1. CoZrSiB metallic glass (atomic ratio Co:Zr:Si:B = 58:8:18:16): r2SCAN (remark: a learned potential made the glass) harmonic phonon specific heat at 100 K 0.219 kJ/(kg K), harmonic phonon specific heat at 150 K 0.317 kJ/(kg K), harmonic phonon specific heat at 200 K 0.377 kJ/(kg K), harmonic phonon specific heat at 250 K 0.416 kJ/(kg K), harmonic phonon specific heat at 300 K 0.441 kJ/(kg K), harmonic phonon specific heat at 400 K 0.470 kJ/(kg K)
2. ZnPdF₄ [I4̄]: r2SCAN E_above_hull 126 meV per atom, E_coh 3.39 eV atom⁻¹, mass per unit volume 5.15 g/cc
3. CsBeAsO4 [Pna21]: r2SCAN calculated E_gap 4.99 eV
4. a-BN:H (51 at.% B, 41 at.% N and 8 at.% H, density 2.849 g/cm³): r2SCAN+rVV10 (remark: a learned potential made the glass; this method failed its lab check; its conductivities tend to be low) 600 K thermal conductivity by the Allen-Feldman (AF) method 2.99 W/mK
5. cobalt blue (CoAl₂O₄): r2SCAN+U calculated direct band gap 4.11 eV [measured: CoAl2O4 (Fd-3m): band gap = 3.9 eV (powder, nanostructure, diffuse reflectance)]
6. BaCo₄As₁₂ [Im3̄]: r2SCAN d ln M/d ln V 1.84, bulk modulus of elasticity 111 GPa
7. Fr2Nd2MgCdPo6 [Amm2]: r2SCAN+rVV10 (remark: 4f moments left out) magnetization M 0.00 Bohr magnetons per atom
8. C4H10Cl4O2W [Cc]: r2SCAN+rVV10 bulk modulus B 12 GPa
9. AgCu₂ZrCl₈ [P1̄]: HSE06 calculated direct band gap 1.04 eV
10. antifluorite magnesium germanide [Fm3̄m], B_{Ge}: HSE06 acceptor ionization energy (0/−1) 0.02 eV, (0/−1) charge transition level below the CBM 0.49 eV
11. CuGaGeS₄ [I4̄]: r2SCAN rms atomic displacement of copper per Cartesian direction at 298 K 0.116 Å, rms atomic displacement of gallium per Cartesian direction at 298 K 0.094 Å, rms atomic displacement of germanium per Cartesian direction at 298 K 0.085 Å, rms atomic displacement of sulfur per Cartesian direction at 298 K 0.094 Å
12. Cs₆K₃AlSb₄ [P6₃/mmc]: r2SCAN+rVV10 shear modulus 9.0 GPa, Young's modulus (Y) 22.7 GPa, Poisson's ratio σ 0.26, mass per unit volume 3.99 g/cc, bulk modulus of elasticity 15.9 GPa, elastic anisotropy index Aᵁ 0.06
13. TeO₂(101) covered by SiO₂(101) (I4̄2d): r2SCAN+rVV10 closest atomic contact across the interface 1.64 Å
14. Ta₃WC₃ [R3m]: r2SCAN mass per unit volume 15.07 g/cc, decomposition energy ΔEd (compound minus competing phases) 39 meV per atom, E_coh 8.36 eV atom⁻¹, N(EF) 0.27 per eV per atom
15. TiV₅Mn₄ [P4/mmm]: r2SCAN imaginary part of the dielectric constant due to interband transitions at 3 eV 25, imaginary part of the dielectric constant due to interband transitions at 5 eV 8.7
16. CuGa₂AsS₂ [I4̄m2], V_{S}, in the growth regime where the defect forms most readily: r2SCAN with HSE06 band edges formation energy with the Fermi level at midgap 2.12 eV